Calculated properties

Within PBE, LiB₃N₆ in #157 is found to have a ρ_calc of 1.55 g/cm³, an energy above the convex hull of competing phases of 191 meV per atom and a cohesive energy of the solid of 5.85 eV atom⁻¹.
alpha-CsCl in Pm-3m was studied in PBE+D3, where its enthalpy of formation equals -2.18 eV atom⁻¹. As measured, it has a formation enthalpy of -443.04 kJ/mol (298 K).
Within rev-vdW-DF2, AlIBr4 in C2/c is found to have a mean atomic volume of 32.6 Å^3/atom.
Within PBE, a La₅Pb₃Se(0001) slab in #193 is found to have a surface energy of 0.80 J/m².
Within WC, AlAs (P = 0.5 GPa) is found to have a theoretical VBM–CBM gap of 1.33 eV. In the lab, AlAs (zinc blende, F-43m) at ambient pressure shows a band gap of 2.2 eV (300 K).
Sr₂SnS₃F₂ in #62 was studied in r2SCAN, where its enthalpy of formation equals -2.43 eV atom⁻¹.
Within PET-OMat-S (machine-learned potential), Ta₂WMo₂ in #69 (under biaxial strain of +3% in the (001) plane) is found to have a strain energy of 28.62 meV per atom and a mean in-plane normal stress in the tension-positive convention of 8.853 GPa.
TlBSe₃ in #9 was studied in r²SCAN+rVV10, where its ρ_calc equals 6.25 g/cm³, its energy above the convex hull of competing phases equals -2 meV per atom and its cohesive energy of the solid equals 3.64 eV atom⁻¹.
LiPaRh₂ in #225 was studied in r2SCAN, where its ρ_calc equals 10.83 g/cm³, its cohesive energy of the solid equals 5.29 eV atom⁻¹ and its density of states at the Fermi level equals 0.95 per eV per atom.
cubic BaF₂ in #225 (P = 5 GPa) was studied in PBEsol+D3(BJ), where its electron effective mass equals 0.48 m₀.
Within r²SCAN+D3(BJ), rock-salt MgS in Fm-3m (at 5 GPa) is found to have a mean atomic volume of 16.3 Å^3/atom. Experimentally, MgS (Fm-3m) at ambient pressure has a volume of 17.61 Å³/atom (diffraction).
ZrGe₂ in #63 was studied in r²SCAN+rVV10, where its net magnetic moment μ equals 0.00 μ_B/atom.